Computed values

Calculations on Zr5CoSb3 [P63/mcm] with r2SCAN yield a Zr 4d projected DOS at the Fermi level (states/eV per Zr atom) of 0.68, a Co 3d projected DOS at the Fermi level (states/eV per Co atom) of 0.67, a Sb 5s projected DOS at the Fermi level (states/eV per Sb atom) of 0.011 and a Sb 5p projected DOS at the Fermi level (states/eV per Sb atom) of 0.098.
With r2SCAN, we obtain for RhVTi2 [P4/mmm, #123] an elastic shear modulus of 68.9 GPa, a Young's modulus of 180 GPa, a Poisson's coefficient ν of 0.31, a density ρ of 6.91 g/cm³, a K of 158 GPa and a universal anisotropy index A^U of 0.29.
With r2SCAN, we obtain for Er3Al5O12 [Ia-3d] a F_vib(50 K) of 80 meV atom⁻¹, a F_vib(100 K) of 79 meV atom⁻¹, a F_vib(200 K) of 73 meV atom⁻¹, a F_vib(298 K) of 61 meV atom⁻¹, a F_vib(600 K) of -11 meV atom⁻¹ and a F_vib(1000 K) of -159 meV atom⁻¹.
Calculations on ordered Zn0.5Hg0.5Se [P21/m, #11] with rev-vdW-DF2 yield a B0 of 18 GPa.
With HSE06, we obtain for C11H11NO3S2 [P-1, #2] a calculated energy gap of 2.6 eV.
With r²SCAN+rVV10, we obtain for CdCa2As2 [Cmc21, #36] a Cd–As nearest-neighbor distance of 2.65 angstrom and a Ca–As nearest-neighbor distance of 2.92 angstrom.
With G0W0 with spin-orbit coupling, we obtain for ZnGeN2 (zinc germanium nitride) [Pmc21, #26] a calculated energy gap of 2.9 eV. In the lab, ZnGeN2 (beta-NaFeO2-type orthorhombic, Pna21) shows a band gap of 3.4 eV (powder, UV-vis diffuse reflectance).
Calculations on AgLa2C [R-3m, #166] (fixed Y2AgC cell) with PBEsol yield a basal-plane ρλ of 12.21 10⁻¹⁶ Ω m² and a ρ0λ along c of 45.66 10⁻¹⁶ Ω m².
Calculations on Cs4UO11C3 [C2/c, #15] with r2SCAN yield a second-order elastic constant C44 of 12.8 GPa, a second-order elastic constant C55 of 9.8 GPa, a second-order elastic constant C66 of 12.2 GPa, a second-order elastic constant C15 of -6.3 GPa, a second-order elastic constant C25 of -3.9 GPa and a second-order elastic constant C35 of -5.6 GPa.
Calculations on Rb4MnBr6 [R-3c] (at 300 K) with r²SCAN+U+rVV10 yield a phonon thermal conductivity (κph) of 0.43 W/m·K, a phonon thermal conductivity of the isotopically pure crystal of 0.44 W/m·K, a lattice thermal conductivity at a grain size of 100 nm of 0.40 W/m·K, a thermal diffusivity α (lattice only) of 0.37 mm²/s, an isochoric volumetric heat capacity of 1.16 MJ/(m³ K) and a heat-capacity-weighted anharmonic phonon linewidth as a percentage of frequency of 5.8.
With r2SCAN, we obtain for KMoO6As [Pnma, #62] a root-mean-square displacement of K along one axis at 298 K of 0.152 angstrom, a root-mean-square displacement of Mo along one axis at 298 K of 0.078 angstrom, a root-mean-square displacement of As along one axis at 298 K of 0.075 angstrom and a root-mean-square displacement of O along one axis at 298 K of 0.107 angstrom.
Calculations on CoFe2B2 [Immm, #71] with r2SCAN yield an unscreened Drude plasma frequency ħω_p of 5.19 eV, a lowest unscreened intraband plasma energy over electric-field directions of 4.48 eV, a lowest volume plasmon energy Ep of 23.45 eV, a negative of the ratio of the real to the imaginary part of the permittivity at 633 nm of 0.11, an αs (opaque sample) of 40 % and a T_vis of a 10 nm film of 23 %.
Calculations on a cubic TaIr3(111)/orthorhombic lead(II) oxide (100) stack with r²SCAN+rVV10 yield a shortest nearest-neighbor distance across the interface of 1.89 angstrom and an interface dipole of 2.42 eV.
With r²SCAN + spin-orbit coupling, we obtain for conduction electrons in Mg6SeS5 [C2/m, #12] a Seebeck coefficient at 300 K and a carrier concentration of 1e+18 cm⁻³ of -455 μV/K, a Seebeck coefficient at 300 K and a carrier concentration of 1e+19 cm⁻³ of -261 μV/K, a Seebeck coefficient at 300 K and a carrier concentration of 1e+20 cm⁻³ of -97 μV/K and a Seebeck coefficient at 300 K and a carrier concentration of 1e+21 cm⁻³ of -26 μV/K.
Calculations on PdMo8 [I4/mmm, #139] with HSE06 yield a calculated energy gap of 0.0 eV.
With rVV10, we obtain for Pt4ZrSe8Te2 [P3m1, #156] a density ρ of 8.236 g/cm³, an average nearest-neighbor distance ⟨dNN⟩ of 2.632 angstrom, an a of 3.868 angstrom, a cell parameter along the c axis of 27.36 angstrom and an average Zr-site bond length (6 nearest neighbors) of 2.826 angstrom.
Calculations on interstitial O (O_i) in Ba3AlB3O9 [R-3, #148] with r²SCAN with HSE06 band edges yield a no-phonon line energy for electron trapping by the defect in charge state -1 of 3.60 eV, a relaxation energy E_rel (electron capture, initial charge -1) of 1.63 eV, an average phonon energy for electron capture in charge state -1 of 82 meV, a lower bound on the Huang–Rhys factor S for electron capture in charge state -1 of 19.8, a classical NMP barrier (e⁻ capture, initial charge state -1) of 0.59 eV and a luminescence peak if a centre of charge -1 captures an electron radiatively of 1.97 eV.
Calculations on PrCsS2 [P63/mmc, #194] with r²SCAN+rVV10 yield an EFG Vzz (Cs) of -14.9 ×10²¹ V/m², an EFG asymmetry (Cs) of 0.00, an absolute value of the nuclear quadrupole coupling constant of cesium of 1.23 MHz, a highest zero-field quadrupole resonance frequency of the Cs nuclei of 0.264 MHz, an EFG Vzz (S) of 0.039 ×10²¹ V/m² and an EFG asymmetry (S) of 0.00.
Calculations on TaScCa2O6 [Fm-3m, #225] with r2SCAN yield an enthalpy of formation of -3.4 eV atom⁻¹.
With PBEsol, we obtain for Al3P2Sb [I-4m2] (+1% uniaxial strain along [001]) an average volume per atom of 23 Å^3/atom.
With r²SCAN+rVV10 with HSE06 band edges, we obtain for an Al-on-Ge substitution (Al_Ge) in GeSeS [P21/c, #14] (remark: further charges may be stable) a number of unpaired electrons (q = 0) of 1 and a number of unpaired electrons (q = -1) of 0.00.
With mBEEF, we obtain for Al3In2P2Sb3 [R3m, #160] a calculated energy gap of 0.0 eV.
With r2SCAN, we obtain for AuSc [P21/m, #11] an optical reflectivity R at 450 nm of 38 %, an optical reflectivity R at 550 nm of 53 %, an optical reflectivity R at 633 nm of 61 % and an optical reflectivity R at 650 nm of 62 %.
With r²SCAN+U, we obtain for Ti2FeBa4O10 [Cmce, #64] an rms vibrational amplitude of Ba in the a direction at 298 K of 0.081 angstrom, a root mean square displacement (RMSD) of Ba along the crystallographic b axis at 298 K of 0.079 angstrom, a root-mean-square displacement of barium along the c axis at 298 K of 0.100 angstrom, an rms vibrational amplitude of Fe in the a direction at 298 K of 0.062 angstrom, a root mean square displacement (RMSD) of Fe along the crystallographic b axis at 298 K of 0.068 angstrom and a root-mean-square displacement of iron along the c axis at 298 K of 0.065 angstrom.
Calculations on C15H12BrClN2O3 [Cc, #9] with r²SCAN+rVV10 yield an avg. Bader vol. (C) of 9.6 Å3, an avg. Bader vol. (H) of 5.8 Å3, an avg. Bader vol. (O) of 15.2 Å3, an avg. Bader vol. (N) of 13.0 Å3, an avg. Bader vol. (Br) of 34.2 Å3 and an avg. Bader vol. (Cl) of 31.2 Å3.
With r2SCAN, we obtain for InBiF6 [R-3, #148] a Froehlich coupling parameter of the electron polaron of 4.13, an electron polaron stabilization energy of 200 meV, a polaron-renormalized electron effective mass of 1.8 m_0, a valence-band Fröhlich constant of 7.01 and an average energy of the polar longitudinal-optic modes of 46 meV.
Calculations on Au2GeTe3 [Imm2, #44] with r²SCAN+rVV10 yield a second-order elastic constant C11 of 90.5 GPa, a second-order elastic constant C12 of 40.9 GPa, a second-order elastic constant C13 of 58.6 GPa, a second-order elastic constant C22 of 82.0 GPa, a second-order elastic constant C23 of 45.3 GPa and a second-order elastic constant C33 of 63.4 GPa.
Calculations on Y2Cu3Sn6 [I4mm] with r2SCAN yield an enthalpy of formation of -0.3 eV atom⁻¹.
Calculations on Fd-3m Ti2C(111) on Pmc21 AlGaN2(010) [wurtzite (10-10)] with r²SCAN+rVV10 (remark: this method failed a lab check: work of separation) yield an ideal work of separation (W_sep) of 4.12 J/m2.
Calculations on Np2PaS6 [Immm, #71] with r2SCAN yield a density of states at the Fermi level with spin-orbit coupling of 0.50 per eV per atom.
With r²SCAN+rVV10 with HSE06 band edges, we obtain for an Al-on-Zn substitution (Al_Zn) in GaZnAgTe3 [Cm, #8] (at the allowed chemical potentials that minimize its formation energy) a defect formation energy at the valence band maximum (q = +1) of -0.01 eV and a defect formation energy at the valence band maximum (q = 0) of 0.95 eV.
With r2SCAN, we obtain for EuHfGe2O7 [C2] a g(EF) of 0.14 per eV per atom.